By experiment, one obtains for LaFeSiH (tetragonal, P4/nmm, 8 atoms per cell, 300 K, synchrotron x-ray powder diffraction) a unit cell volume of 130 Å³.
By experiment, one obtains for YbIn4Au2 (P21/m, Z = 2, 293 K, diffraction) a unit cell volume of 317.4 Å³.
Measurements on Y3Fe5O12 (cubic garnet, Ia-3d, Z = 8, powder X-ray diffraction) yield a unit cell volume of 1895 Å³.
Measurements on RbScBP2HO9 (P-1, 30 atoms per cell, 293 K, diffraction) yield a unit cell volume of 370.6 Å³.